Cu$_{2}$MnRh$_{5}$ (No. 139)
functional: HSE06
remark: doubtful: it includes the strain energy of another functional's geometry
enthalpy of formation: -0.05 eV/atom

Al$_{2}$Ni$_{3}$Ti (No. 164)
functional: r²SCAN
enthalpy of formation: -0.64 eV/atom

B$_{2}$MgNi$_{2}$ (No. 139)
functional: PBEsol
enthalpy of formation: -0.28 eV/atom

C$_{2}$LuNi (No. 38)
functional: r²SCAN
enthalpy of formation: -0.41 eV/atom

Fe5W3 (R32)
functional: HSE06
enthalpy of formation: 0.37 eV/atom

glaserite-type NaO$_{8}$Rb$_{3}$Ru$_{2}$
functional: r²SCAN
enthalpy of formation: -1.48 eV/atom

MgAu8 (I4/mmm)
functional: PBEsol
enthalpy of formation: -0.19 eV/atom

As$_{2}$CdCuHgO$_{8}$ (No. 1)
functional: PBEsol
enthalpy of formation: -1.03 eV/atom

Cl$_{6}$CoRbSc (No. 5)
functional: r²SCAN+U+rVV10
enthalpy of formation: -1.94 eV/atom

Rh$_{8}$Ru (No. 139)
functional: r²SCAN
enthalpy of formation: 0.00 eV/atom

AcNpO$_{4}$ (No. 15)
functional: r²SCAN+U
enthalpy of formation: -3.54 eV/atom

Mo8Ir (P-31m), no spin
functional: r²SCAN
enthalpy of formation: 0.02 eV/atom

spinel tin nitride
functional: r²SCAN+D4
enthalpy of formation: 0.00 eV/atom

AlHfPt (No. 189)
functional: PBEsol
enthalpy of formation: -1.04 eV/atom

La2Ni4Ga3Al (P-4m2)
functional: r²SCAN
enthalpy of formation: -0.56 eV/atom

BaSrCaTeO6 (Cm)
functional: PBEsol
enthalpy of formation: -2.46 eV/atom

AgAuHf (No. 107)
functional: PBEsol
enthalpy of formation: -0.35 eV/atom

Ca$_{8}$N$_{4}$Pd (No. 216)
functional: r²SCAN
enthalpy of formation: -0.80 eV/atom

Cu$_{2}$SY$_{2}$ (No. 187)
functional: OFR2
enthalpy of formation: -0.94 eV/atom

AgCu$_{2}$In$_{2}$Ni (No. 156)
functional: PBEsol
enthalpy of formation: -0.01 eV/atom

Ca4Bi2O (I4/mmm)
functional: MACE-MPA-0 (machine-learned potential)
enthalpy of formation: -1.55 eV/atom

C$_{10}$H$_{8}$BCl$_{2}$N$_{2}$ (No. 2)
functional: r²SCAN+D3(BJ)
enthalpy of formation: -0.23 eV/atom

CoF$_{6}$LiTl (No. 102)
functional: r²SCAN+U
enthalpy of formation: -2.39 eV/atom

β-silicon nitride (No. 176)
functional: r²SCAN
enthalpy of formation: -1.28 eV/atom
experiment: formation enthalpy = -828 kJ/mol (powder, 298.15 K, fluorine combustion calorimetry)